Formula; Space group; System; Theory; Remark; Result; lab value
Ir2NiCr; Pmmm; -; r²SCAN; -; "mean Bader basin volume (Cr) 9.0 Å³; mean Bader basin volume (Ni) 9.9 Å³; mean Bader basin volume (Ir) 16.4 Å³"; -
Th2Li3NaSe6; C2/m; -; r²SCAN; -; formation energy -1.70 eV per atom; -
C16H34Cu2N8O2PtS4; P-1; -; HSE06; -; "theoretical least direct gap 3.21 eV; theoretical band gap with spin-orbit coupling 3.19 eV"; -
Cd2Na4Si3O10; C2/c; -; r²SCAN; -; "electron Frohlich coupling 2.28; electron polaron binding 137 meV; electron polaron mass 0.70 m_e; hole Frohlich coupling 6.73; mean longitudinal polar phonon 58 meV"; -
PdMgSc2; P4/mmm; -; r²SCAN; -; electrons outside the atoms per formula unit 0.86; -
Al3Pd2Y; P6/mmm; -; anisotropic Eliashberg theory in r2SCAN; -; superconducting temperature by anisotropic Eliashberg theory in r2SCAN, with any correction for spin-orbit coupling 0.7 K; -
P63/mmc LiO (10-10) on Fm-3m MgO (100); -; -; r2SCAN+rVV10 with HSE06 band edges; -; "valence offset (film less substrate) 0.688 eV; conduction offset (film less substrate) -1.64 eV"; -
FeB4; Immm; -; r²SCAN; -; "unscreened plasma energy of free electrons 3.40 eV; least unscreened plasma energy over polarisations 2.94 eV; lowest plasmon 9.08 eV; sunlight absorbed by an opaque piece 62 %; daylight through a 10 nm film 42 %; width of hyperbolic range 0.00 eV"; -
P-3m1 SrMg2N2 (0001) on P63/mmc WSe2 (0001); -; -; r2SCAN+rVV10 with HSE06 band edges; -; "valence offset (film less substrate) 0.379 eV; conduction offset (film less substrate) 1.91 eV"; -
PtRh3Y3LaSbTe3; Amm2; -; r²SCAN; -; volume 23.9 Å³ per atom; -
Cmcm Ta3N5 (110) with a P63/mmc V2AlC (0001) overlayer; -; -; r2SCAN+rVV10; this method failed a lab check: work of separation; work of separation 3.36 J/m²; -
1T-stannic selenide; P-3m1; -; r2SCAN+D3(BJ); -; lowest optical phonon at the zone centre (negative if imaginary) 122.7 cm⁻¹; -
Ti3HfN4; Cmmm; -; PBEsol+SOC; -; resistivity at 300 K 18.0 μΩ cm; -
chalcopyrite CuGaS2; I-42d; -; r2SCAN+rVV10; -; volume 18.4 Å³ per atom; volume 18.72 Å³/atom (diffraction)
C10H16Cl4N6Pd; P-1; -; r2SCAN+rVV10 shifted to the HSE06 gap; -; "theoretical onset above band gap 0.17 eV; onset of direct absorption at 10 per μm 4.01 eV; direct absorption at 589 nm 0.00 per μm; efficiency of an ideal solar cell 0.5 μm thick by direct absorption 6.5 %"; -
Pb2Sb2O7 (lead pyroantimonate); Imma; -; PBEsol; -; bulk modulus 146 GPa; -
Sn4AlLa2Li3; P-4m2; -; r²SCAN; -; "interband ε2 (3 eV) 18; interband ε2 (5 eV) 7.0"; -
AlV3; P4/mmm; -; r²SCAN; -; "wavelength (dip in reflectance) 440 nm; reflectance (dip in reflectance) 48 %"; -
CsTeF5 (caesium pentafluorotellurate(IV)); Pnma; conduction electrons; HSE06+SOC; -; "highest power factor over relaxation time (300 K) 4.1 ×10¹⁰ W/(m K² s); highest power factor over relaxation time (600 K) 11 ×10¹⁰ W/(m K² s); highest power factor over relaxation time (900 K) 16 ×10¹⁰ W/(m K² s)"; -
CaZn2(PO4)2; P-1; at 300 K; r²SCAN; -; "frequency below which heat is carried (50%) 45 cm-1; frequency below which heat is carried (90%) 122 cm-1"; -
Mo5Si3; P63/mcm; -; r²SCAN; -; bulk modulus 250 GPa; Mo5Si3 (I4/mcm): bulk modulus 242 GPa (single crystal, average of single-crystal elastic constants)
Th2FeS5; C2/c; -; HSE06; -; theoretical band gap 2.53 eV; -
GaBiLu2S6; P21/m; -; r2SCAN+rVV10; -; "energy above hull 14 meV/atom; cohesive energy 4.79 eV/atom; density 5.65 g/cm³; formation energy with spin-orbit coupling -1.439 eV/atom"; -
Fe4Mn3; I4/mmm; -; r2SCAN+DMFT at 600 K with a fixed double counting, paramagnetic; -; "paramagnet's gap by DMFT 0.0 eV; largest instantaneous local moment along one axis by DMFT 3.26 μB; lasting local moment by DMFT 2.89 μB"; -
RbAsBrF3; P-1; -; r2SCAN+SOC; -; "valence spin splitting 0.00 meV; valence spin splitting coefficient α 0.00 eV Å; conduction spin splitting 0.00 meV; conduction spin splitting coefficient α 0.00 eV Å"; -
SiO2 (silicon(IV) oxide); C222; -; HSE06; -; "electronic permittivity 1.93; refractive index 1.39; birefringence 0.022; reflectance below the gap 0.026; electronic polarisability 2.95 Å³ per formula unit"; "SiO2 (amorphous): electronic permittivity 2.15 (high-frequency dielectric constant), refractive index 1.46 (glass); SiO2 (quartz, P3121): size of the birefringence 0.009 (approximate value)"
PbC12N4H10Cl2; P-1; -; r2SCAN+rVV10; -; "shear modulus 6.1 GPa; Young's modulus 15.7 GPa; Poisson ratio 0.30; density 2.24 g/cm³; hydrostatic bulk modulus 9.1 GPa; universal anisotropy index 15"; -
Co2BPSe6; P-1; -; r2SCAN+rVV10; -; formation energy -0.34 eV per atom; -
Sn2Mg4Ca; P42/mnm; -; r²SCAN; -; "shear modulus 23.3 GPa; Young's modulus 59.4 GPa; Poisson ratio 0.27; density 3.51 g/cm³; hydrostatic bulk modulus 43.2 GPa; universal anisotropy index 0.36"; -
C2H4N4O3S; P21/c; -; HSE06; -; theoretical band gap 4.38 eV; -
Mg4BaO5; C2/m; -; r²SCAN; doubtful; mean electron effective mass 1.40 electron masses; -
orthorhombic distrontium silicide; Pnma; -; r2SCAN+rVV10; -; "density 3.42 g/cm³; energy above competing phases -37 meV/atom; cohesive energy 3.38 eV/atom"; -